Simulation summary

[PBEsol+Gutzwiller] B31 NiSi, bands: pbesol: mass enhancement in the Gutzwiller approximation = 1.02, Gutzwiller linear specific-heat coefficient γ per f.u. = 1.0 mJ/(mol K²), r.m.s. on-site magnetic moment per Cartesian component at the largest-moment site (Gutzwiller method) = 0.81 μB; vs lab value: Sommerfeld coefficient = 1.73 mJ/(mol K²)